Simulation summary

| compound | space group | measured | theory | remark | result |
|---|---|---|---|---|---|
| tetragonal Ba9Sr2Ca | P4/mmm | - | DFT (r2SCAN) | - | log-log slope of magnetic moment versus volume 0.12; B 9.7 GPa |
| L12 MnZn3 | Pm-3m | - | DFT (r2SCAN) | - | log-log slope of magnetic moment versus volume 0.80; B 94.8 GPa |
| tetragonal Sc3FeCo2 | P4/mmm | - | DFT (r2SCAN) | - | log-log slope of magnetic moment versus volume 1.48; B 86.9 GPa |
| rhombohedral Sc2Fe3Ir | R-3m | - | DFT (r2SCAN) | - | log-log slope of magnetic moment versus volume 0.86; B 144 GPa |
| tetragonal Ti4VIr3 | I4/mmm | - | DFT (r2SCAN) | - | log-log slope of magnetic moment versus volume 22.3; B 217 GPa |
| tetragonal Sc2N | I41/amd | - | DFT (r2SCAN) | - | log-log slope of magnetic moment versus volume 1.02; B 119 GPa |
| triclinic ZnFeP2O7 | P-1 | - | r2SCAN+U | - | log-log slope of magnetic moment versus volume 0.01; B 98.9 GPa |
| orthorhombic LuCoSi | Pnma | - | DFT (r2SCAN) | - | log-log slope of magnetic moment versus volume 4.39; B 121 GPa |
| B2 TiCo | Pm-3m | bulk modulus = 154 GPa | DFT (r2SCAN) | - | log-log slope of magnetic moment versus volume 2.09; B 161 GPa |
| monoclinic Ag3V4S8 | Cm | - | DFT (r2SCAN) | - | log-log slope of magnetic moment versus volume 0.40; B 71.4 GPa |
| monoclinic NaHoNiWO6 | P21 | - | r2SCAN+U | 4f moments left out | log-log slope of magnetic moment versus volume 0.01; B 152 GPa |
| orthorhombic Sc8InGa2 | Immm | - | DFT (r2SCAN) | - | log-log slope of magnetic moment versus volume 0.18; B 66.7 GPa |
| tetragonal NbPd5Al | P4/mmm | - | DFT (r2SCAN) | - | log-log slope of magnetic moment versus volume 4.56; B 177 GPa |
| orthorhombic V2FePd6 | Fmmm | - | DFT (r2SCAN) | - | log-log slope of magnetic moment versus volume 0.90; B 172 GPa |
| tetragonal Co3Ga | I4/mmm | - | DFT (r2SCAN) | - | log-log slope of magnetic moment versus volume 0.56; B 173 GPa |
| tetragonal BaCo4Ge6 | I-42m | - | DFT (r2SCAN) | - | log-log slope of magnetic moment versus volume 11.7; B 118 GPa |
| triclinic Fe2P2O7 (iron(II) diphosphate) | P-1 | - | r2SCAN+U | - | log-log slope of magnetic moment versus volume 0.04; B 93.9 GPa |
| triclinic Cr6CN | P-1 | - | DFT (r2SCAN) | - | log-log slope of magnetic moment versus volume 1.95 |
| orthorhombic VFeB3 | Cmcm | - | DFT (r2SCAN) | - | log-log slope of magnetic moment versus volume 2.68; B 273 GPa |
| La2MgAg | P4/mmm | - | DFT (r2SCAN) | - | log-log slope of magnetic moment versus volume -1.09; B 41.9 GPa |
| orthorhombic TaNb2WSe8 | Imm2 | - | r2SCAN+rVV10 | - | log-log slope of magnetic moment versus volume 2.32; B 35.4 GPa |
| ZrTi2CuN | P4/mmm | - | DFT (r2SCAN) | - | log-log slope of magnetic moment versus volume 2.43; B 167 GPa |
| tetragonal MnNi2Rh5 | I4/mmm | - | DFT (r2SCAN) | - | log-log slope of magnetic moment versus volume 1.39; B 224 GPa |
| cubic ZrNi4Ir | F-43m | - | DFT (r2SCAN) | - | log-log slope of magnetic moment versus volume 1.80; B 226 GPa |